First-principles data

Experimentally, TaAl3 (I4/mmm) has a volume of 15.75 Å³/atom (293 K, diffraction). r2SCAN+rVV10 gives D022 TaAl3 a cell volume per atom of 15.6 Å³/atom.
PET-OMAD-S (machine-learned potential) predicts that TiSiO4 (Cmmm) (under 20 GPa pressure) has a cell volume per atom of 8.5 Å³/atom.
DFT-r2SCAN predicts that V6Mo3C8 (P63/mcm) has a cell volume per atom of 10.0 Å³/atom.
DFT-PBEsol gives gamma'-MoC (under 4 GPa pressure) a cell volume per atom of 10.1 Å³/atom.
DFT-r2SCAN gives La2Ni3RuSi4 (P-4m2) a cell volume per atom of 16.4 Å³/atom.
r2SCAN+SOC predicts that LuZr2N3 (I4/mmm) has a cell volume per atom of 12.4 Å³/atom.
PET-OMAD-S (machine-learned potential) predicts that Pb2ZrO2Se2 (I4/mmm) has a cell volume per atom of 20.0 Å³/atom.
r2SCAN+rVV10 gives Sc2GeSe (R-3m) a cell volume per atom of 20.7 Å³/atom.